Computed values

compound; space group; functional; vibrational entropy (50 K) [J/(mol K)]; vibrational entropy (100 K) [J/(mol K)]; vibrational entropy (200 K) [J/(mol K)]; vibrational entropy (298 K) [J/(mol K)]; vibrational entropy (600 K) [J/(mol K)]; vibrational entropy (1000 K) [J/(mol K)]; experiment
orthorhombic YCuMnTe3 (yttrium copper manganese telluride); Cmcm; r2SCAN+rVV10; 42.6; 108.6; 199.2; 256.8; 359.4; 435.6; -
monoclinic Na3NpO4(OH)2·2H2O; P21/c; r2SCAN meta-GGA; 31; 97; 225; 326; 545; 734; -
triclinic Sr2MnN3 (strontium manganese nitride); P-1; r2SCAN meta-GGA; 10.8; 40.2; 95.4; 138.6; 229.8; 303.0; -
monoclinic Na4MgSi2Se6; C2; r2SCAN meta-GGA; 55; 166; 337; 452; 671; 833; -
monoclinic Na2MnCr2Se6 (sodium manganese chromium selenide); C2/m; r2SCAN meta-GGA; 35; 123; 271; 371; 557; 695; -
tetragonal NbF4 (niobium fluoride); I4/mmm; r2SCAN+rVV10; 11.5; 40.0; 91.0; 129.5; 207.5; 269.0; -
In2AlMoO6; R3; r2SCAN+U; 8; 37; 109; 176; 325; 446; -
bridgmanite (MgSiO3); Pnma; r2SCAN meta-GGA; 0.5; 6.0; 30.0; 57.0; 125.0; 183.5; standard entropy = 57.9 J/(mol K) (298.15 K, relaxation calorimetry)
rhombohedral BiScO3 (bismuth scandium oxide); R3c; r2SCAN meta-GGA; 12.0; 34.0; 79.0; 116.5; 194.5; 256.0; -
tetragonal Cs2K2TeO5; P42/mnm; r2SCAN meta-GGA; 49; 122; 232; 312; 470; 594; -
Cd2Os2O7; Fd-3m; r2SCAN meta-GGA; 22; 73; 169; 249; 416; 549; -
orthorhombic ordered Sr0.25Ca0.75Te; Cmmm; r2SCAN+rVV10; 12.2; 33.6; 63.8; 82.8; 117.0; 142.4; -
orthorhombic Ba2InGaO5 (barium indium gallium oxide); Imma; r2SCAN meta-GGA; 22.5; 74.7; 168.3; 239.4; 380.7; 492.3; -
tetragonal ScGeSbO6; P42nm; r2SCAN meta-GGA; 4.5; 24.3; 82.8; 139.5; 270.0; 378.0; -
Ca3Y2Si3O12; Ia-3d; r2SCAN meta-GGA; 14; 70; 210; 336; 620; 858; -
monoclinic BaNdInO4 (barium neodymium indium oxide); P21/c; r2SCAN meta-GGA; 18.9; 58.8; 131.6; 186.9; 298.9; 385.7; -